Within r2SCAN, GdTiGe (I4/mmm) is found to have a vibrational entropy (50 K) of 10.2 J/(mol K), a vibrational entropy (100 K) of 35.7 J/(mol K), a vibrational entropy (200 K) of 77.1 J/(mol K), a vibrational entropy (298 K) of 105.0 J/(mol K), a vibrational entropy (600 K) of 155.7 J/(mol K) and a vibrational entropy (1000 K) of 193.8 J/(mol K).

K3Pt2O4 (Cmcm) was studied in r2SCAN, where its vibrational entropy (50 K) equals 30.6 J/(mol K), its vibrational entropy (100 K) equals 90.0 J/(mol K), its vibrational entropy (200 K) equals 186.3 J/(mol K), its vibrational entropy (298 K) equals 258.3 J/(mol K), its vibrational entropy (600 K) equals 401.4 J/(mol K) and its vibrational entropy (1000 K) equals 512.1 J/(mol K).

OsSb2 (osmium diantimonide) (Pnnm) was studied in r2SCAN, where its vibrational entropy (50 K) equals 8.7 J/(mol K), its vibrational entropy (100 K) equals 33.6 J/(mol K), its vibrational entropy (200 K) equals 75.0 J/(mol K), its vibrational entropy (298 K) equals 102.6 J/(mol K), its vibrational entropy (600 K) equals 153.6 J/(mol K) and its vibrational entropy (1000 K) equals 191.4 J/(mol K).

Within r2SCAN, Na4UO5 (I4/m) is found to have a vibrational entropy (50 K) of 14 J/(mol K), a vibrational entropy (100 K) of 55 J/(mol K), a vibrational entropy (200 K) of 149 J/(mol K), a vibrational entropy (298 K) of 226 J/(mol K), a vibrational entropy (600 K) of 384 J/(mol K) and a vibrational entropy (1000 K) of 508 J/(mol K). When it is measured, the standard entropy is 247.5 J/(mol K) (polycrystal, 298.15 K, integration of low-temperature relaxation calorimetry).

Within r2SCAN+U, Bi2NiAlO6 (R3) is found to have a vibrational entropy (50 K) of 18 J/(mol K), a vibrational entropy (100 K) of 57 J/(mol K), a vibrational entropy (200 K) of 141 J/(mol K), a vibrational entropy (298 K) of 213 J/(mol K), a vibrational entropy (600 K) of 367 J/(mol K) and a vibrational entropy (1000 K) of 490 J/(mol K).

BeSiSb2 (I-42d) was studied in r2SCAN+rVV10, where its vibrational entropy (50 K) equals 13.6 J/(mol K), its vibrational entropy (100 K) equals 38.4 J/(mol K), its vibrational entropy (200 K) equals 79.6 J/(mol K), its vibrational entropy (298 K) equals 111.2 J/(mol K), its vibrational entropy (600 K) equals 174.8 J/(mol K) and its vibrational entropy (1000 K) equals 224.4 J/(mol K).

NaAuF4 (sodium tetrafluoroaurate(III)) (I4/mcm) was studied in r2SCAN, where its vibrational entropy (50 K) equals 18.6 J/(mol K), its vibrational entropy (100 K) equals 55.2 J/(mol K), its vibrational entropy (200 K) equals 120.0 J/(mol K), its vibrational entropy (298 K) equals 167.4 J/(mol K), its vibrational entropy (600 K) equals 263.4 J/(mol K) and its vibrational entropy (1000 K) equals 337.2 J/(mol K).

defect chalcopyrite CdGa2Se4 (I-4) was studied in r2SCAN+rVV10, where its vibrational entropy (50 K) equals 39.2 J/(mol K), its vibrational entropy (100 K) equals 101.5 J/(mol K), its vibrational entropy (200 K) equals 197.4 J/(mol K), its vibrational entropy (298 K) equals 261.8 J/(mol K), its vibrational entropy (600 K) equals 380.1 J/(mol K) and its vibrational entropy (1000 K) equals 468.3 J/(mol K).

Within r2SCAN, Ba2YCu5S6 (C2/m) is found to have a vibrational entropy (50 K) of 63 J/(mol K), a vibrational entropy (100 K) of 181 J/(mol K), a vibrational entropy (200 K) of 367 J/(mol K), a vibrational entropy (298 K) of 494 J/(mol K), a vibrational entropy (600 K) of 729 J/(mol K) and a vibrational entropy (1000 K) of 906 J/(mol K).

BaCo3O6 (C2/m) was studied in r2SCAN+U, where its vibrational entropy (50 K) equals 13 J/(mol K), its vibrational entropy (100 K) equals 39 J/(mol K), its vibrational entropy (200 K) equals 99 J/(mol K), its vibrational entropy (298 K) equals 160 J/(mol K), its vibrational entropy (600 K) equals 303 J/(mol K) and its vibrational entropy (1000 K) equals 423 J/(mol K).

Within r2SCAN, LaZnPO (P4/nmm) is found to have a vibrational entropy (50 K) of 10.8 J/(mol K), a vibrational entropy (100 K) of 36.0 J/(mol K), a vibrational entropy (200 K) of 82.0 J/(mol K), a vibrational entropy (298 K) of 115.6 J/(mol K), a vibrational entropy (600 K) of 181.2 J/(mol K) and a vibrational entropy (1000 K) of 231.2 J/(mol K).

Within r2SCAN, La(HCO2)3 (lanthanum(III) formate) (R3m) is found to have a vibrational entropy (50 K) of 17 J/(mol K), a vibrational entropy (100 K) of 64 J/(mol K), a vibrational entropy (200 K) of 153 J/(mol K), a vibrational entropy (298 K) of 218 J/(mol K), a vibrational entropy (600 K) of 363 J/(mol K) and a vibrational entropy (1000 K) of 493 J/(mol K).

Within r2SCAN, AlTaO4 (I41/a) is found to have a vibrational entropy (50 K) of 4.2 J/(mol K), a vibrational entropy (100 K) of 18.0 J/(mol K), a vibrational entropy (200 K) of 54.0 J/(mol K), a vibrational entropy (298 K) of 89.4 J/(mol K), a vibrational entropy (600 K) of 172.8 J/(mol K) and a vibrational entropy (1000 K) of 244.2 J/(mol K).

Li3CeSb2 (P-3m1) was studied in r2SCAN, where its vibrational entropy (50 K) equals 23.4 J/(mol K), its vibrational entropy (100 K) equals 68.4 J/(mol K), its vibrational entropy (200 K) equals 142.2 J/(mol K), its vibrational entropy (298 K) equals 194.4 J/(mol K), its vibrational entropy (600 K) equals 294.0 J/(mol K) and its vibrational entropy (1000 K) equals 369.0 J/(mol K).

Within r2SCAN+rVV10, Ba3B2Se6 (C2/m) is found to have a vibrational entropy (50 K) of 89 J/(mol K), a vibrational entropy (100 K) of 198 J/(mol K), a vibrational entropy (200 K) of 341 J/(mol K), a vibrational entropy (298 K) of 434 J/(mol K), a vibrational entropy (600 K) of 613 J/(mol K) and a vibrational entropy (1000 K) of 750 J/(mol K).

Ca3Sn2O7 (Cmc2_1) was studied in r2SCAN, where its vibrational entropy (50 K) equals 11 J/(mol K), its vibrational entropy (100 K) equals 52 J/(mol K), its vibrational entropy (200 K) equals 152 J/(mol K), its vibrational entropy (298 K) equals 239 J/(mol K), its vibrational entropy (600 K) equals 422 J/(mol K) and its vibrational entropy (1000 K) equals 569 J/(mol K).

Within r2SCAN+U, Cu2Mn3O8 (C2/m) is found to have a vibrational entropy (50 K) of 8 J/(mol K), a vibrational entropy (100 K) of 36 J/(mol K), a vibrational entropy (200 K) of 120 J/(mol K), a vibrational entropy (298 K) of 202 J/(mol K), a vibrational entropy (600 K) of 390 J/(mol K) and a vibrational entropy (1000 K) of 547 J/(mol K).

CsMn4Cl9 (I4_1/a) was studied in r2SCAN+U+rVV10, where its vibrational entropy (50 K) equals 71 J/(mol K), its vibrational entropy (100 K) equals 195 J/(mol K), its vibrational entropy (200 K) equals 388 J/(mol K), its vibrational entropy (298 K) equals 515 J/(mol K), its vibrational entropy (600 K) equals 753 J/(mol K) and its vibrational entropy (1000 K) equals 930 J/(mol K).

Sr4Sb6O19 (I23) was studied in r2SCAN, where its vibrational entropy (50 K) equals 44 J/(mol K), its vibrational entropy (100 K) equals 151 J/(mol K), its vibrational entropy (200 K) equals 374 J/(mol K), its vibrational entropy (298 K) equals 568 J/(mol K), its vibrational entropy (600 K) equals 998 J/(mol K) and its vibrational entropy (1000 K) equals 1348 J/(mol K).

Na3Rh(NO2)6 (R-3m) was studied in r2SCAN, where its vibrational entropy (50 K) equals 40 J/(mol K), its vibrational entropy (100 K) equals 136 J/(mol K), its vibrational entropy (200 K) equals 315 J/(mol K), its vibrational entropy (298 K) equals 449 J/(mol K), its vibrational entropy (600 K) equals 739 J/(mol K) and its vibrational entropy (1000 K) equals 990 J/(mol K).

Within r2SCAN, MgHgZn2S4 (I-42m) is found to have a vibrational entropy (50 K) of 37.6 J/(mol K), a vibrational entropy (100 K) of 91.2 J/(mol K), a vibrational entropy (200 K) of 185.6 J/(mol K), a vibrational entropy (298 K) of 254.4 J/(mol K), a vibrational entropy (600 K) of 386.4 J/(mol K) and a vibrational entropy (1000 K) of 486.4 J/(mol K).

M-yttrium orthotantalate (YTaO4) (C2/c) was studied in r2SCAN, where its vibrational entropy (50 K) equals 6.6 J/(mol K), its vibrational entropy (100 K) equals 27.6 J/(mol K), its vibrational entropy (200 K) equals 75.0 J/(mol K), its vibrational entropy (298 K) equals 115.2 J/(mol K), its vibrational entropy (600 K) equals 204.6 J/(mol K) and its vibrational entropy (1000 K) equals 277.2 J/(mol K). As measured, YTaO4 (M' monoclinic, P2/c) has a standard entropy of 115.6 J/(mol K) (powder, 298 K, cryogenic heat capacity measurements).

Within r2SCAN+U, CaCu3Co4O12 (Im-3) is found to have a vibrational entropy (50 K) of 8 J/(mol K), a vibrational entropy (100 K) of 50 J/(mol K), a vibrational entropy (200 K) of 178 J/(mol K), a vibrational entropy (298 K) of 304 J/(mol K), a vibrational entropy (600 K) of 594 J/(mol K) and a vibrational entropy (1000 K) of 834 J/(mol K).

A15 Mo3Sn (Pm-3n) was studied in r2SCAN, where its vibrational entropy (50 K) equals 7.2 J/(mol K), its vibrational entropy (100 K) equals 34.0 J/(mol K), its vibrational entropy (200 K) equals 85.2 J/(mol K), its vibrational entropy (298 K) equals 121.2 J/(mol K), its vibrational entropy (600 K) equals 188.8 J/(mol K) and its vibrational entropy (1000 K) equals 239.2 J/(mol K).

C8H16N2O8S2 (P-1) was studied in r2SCAN+rVV10, where its vibrational entropy (50 K) equals 40 J/(mol K), its vibrational entropy (100 K) equals 126 J/(mol K), its vibrational entropy (200 K) equals 281 J/(mol K), its vibrational entropy (298 K) equals 410 J/(mol K), its vibrational entropy (600 K) equals 731 J/(mol K) and its vibrational entropy (1000 K) equals 1055 J/(mol K).

La4YN5 (I4) was studied in r2SCAN, where its vibrational entropy (50 K) equals 26 J/(mol K), its vibrational entropy (100 K) equals 89 J/(mol K), its vibrational entropy (200 K) equals 202 J/(mol K), its vibrational entropy (298 K) equals 286 J/(mol K), its vibrational entropy (600 K) equals 450 J/(mol K) and its vibrational entropy (1000 K) equals 575 J/(mol K).

Within r2SCAN+rVV10, CrSbSe3 (Pnma) is found to have a vibrational entropy (50 K) of 24.0 J/(mol K), a vibrational entropy (100 K) of 67.0 J/(mol K), a vibrational entropy (200 K) of 136.0 J/(mol K), a vibrational entropy (298 K) of 181.5 J/(mol K), a vibrational entropy (600 K) of 266.5 J/(mol K) and a vibrational entropy (1000 K) of 329.5 J/(mol K).

BaAg2SnS4 (I222) was studied in r2SCAN, where its vibrational entropy (50 K) equals 60.8 J/(mol K), its vibrational entropy (100 K) equals 136.0 J/(mol K), its vibrational entropy (200 K) equals 244.0 J/(mol K), its vibrational entropy (298 K) equals 316.0 J/(mol K), its vibrational entropy (600 K) equals 450.4 J/(mol K) and its vibrational entropy (1000 K) equals 551.2 J/(mol K).

Within r2SCAN, Ca2NBr (calcium nitride bromide) (R-3m) is found to have a vibrational entropy (50 K) of 8.4 J/(mol K), a vibrational entropy (100 K) of 32.8 J/(mol K), a vibrational entropy (200 K) of 79.2 J/(mol K), a vibrational entropy (298 K) of 112.8 J/(mol K), a vibrational entropy (600 K) of 178.8 J/(mol K) and a vibrational entropy (1000 K) of 228.8 J/(mol K).

Within r2SCAN+U, Ac2NiO4 (I4/mmm) is found to have a vibrational entropy (50 K) of 21.0 J/(mol K), a vibrational entropy (100 K) of 62.3 J/(mol K), a vibrational entropy (200 K) of 135.8 J/(mol K), a vibrational entropy (298 K) of 191.8 J/(mol K), a vibrational entropy (600 K) of 303.8 J/(mol K) and a vibrational entropy (1000 K) of 390.6 J/(mol K).

Within r2SCAN, BaCu2(AsO4)2 (P2_1/c) is found to have a vibrational entropy (50 K) of 29 J/(mol K), a vibrational entropy (100 K) of 87 J/(mol K), a vibrational entropy (200 K) of 195 J/(mol K), a vibrational entropy (298 K) of 283 J/(mol K), a vibrational entropy (600 K) of 476 J/(mol K) and a vibrational entropy (1000 K) of 632 J/(mol K).

Within r2SCAN, BaYSi4N7 (P6_3mc) is found to have a vibrational entropy (50 K) of 8 J/(mol K), a vibrational entropy (100 K) of 36 J/(mol K), a vibrational entropy (200 K) of 109 J/(mol K), a vibrational entropy (298 K) of 179 J/(mol K), a vibrational entropy (600 K) of 351 J/(mol K) and a vibrational entropy (1000 K) of 502 J/(mol K).